Ca2ZnBiAs (space group Cmc21) was studied in HSE06 with spin-orbit coupling, where its Eg (HSE06+SOC) equals 0.41 eV, its HSE06 spin splitting at the valence band maximum equals 34 meV, its αR (VBM, HSE06) equals 1.10 eV Å, its conduction-band-edge spin splitting calculated with HSE06 equals 35 meV, its Rashba spin-orbit coupling parameter at the bottom of the conduction band in HSE06 equals 1.07 eV Å and its fraction of the CBM spin texture along a single axis (HSE06) equals 82 %.
The (001) surface of BaCaSn2 (space group Pmmn) was studied in DFT (PBE), where its surface energy equals 0.24 J/m2.
Within DFT (PBEsol), WC-type niobium nitride (biaxially strained by +2% in the (11-20) plane) is found to have an electronic DOS in a window of about ±0.2 eV centered on the Fermi energy of 0.103 states/eV per atom, a direction-averaged Drude plasma frequency of 1.617 eV, an orientation-averaged ρλ product of 66.42 10⁻¹⁶ Ω m², a strain energy per atom of 19.20 meV per atom and a mean in-plane stress σ∥ (positive = tensile) of 14.13 GPa. When NbN (Fm-3m) is measured, the plasma energy is 8.89 eV (film, Drude-Lorentz fit to a published dielectric function).
Within vdW-DF-cx, C49 zirconium disilicide is found to have an electronic DOS in a window of about ±0.2 eV centered on the Fermi energy of 0.236 states/eV per atom.
Within r2SCAN meta-GGA, rhombohedral TaVC2 (space group R3m) is found to have a lowest Γ-point phonon frequency excluding acoustic modes (imaginary reported as negative) of 128.5 1/cm, a phonon-limited in-plane resistivity ρab at 300 K of 24.95 μΩ-cm, a ρph(300 K) along c of 32.65 μΩ-cm, an e-ph coupling constant of 0.518 and an electron mean free path at 300 K of 4.820 nm.
tetragonal PbFBr (space group P4/nmm) was studied in DFT (PBE), where its theoretical Eg^dir equals 2.615 eV.
tetragonal YGaN2 (space group I-42d) was studied in PET-OMAD-S (machine-learned potential), where its lowest Γ-point phonon frequency excluding acoustic modes (imaginary reported as negative) equals 177.0 1/cm.
Within r2SCAN+rVV10, tetragonal Rb2TiOCl4 (space group P4mm) is found to have a largest squared coupling factor of the longitudinal thickness mode of 21.5 %, a highest longitudinal piezoelectric charge constant of 23.8 pC/N, a maximum longitudinal piezoelectric stress coefficient of 0.62 C/m², a largest transverse piezoelectric stress coefficient e31,f of a film clamped in plane of 0.24 C/m², a maximum piezoelectric voltage constant g33 of 436.1 mV m/N and a maximum piezoelectric energy-harvesting FOM (e31,f)²/(ε_0ε_r) of 1.2 GPa.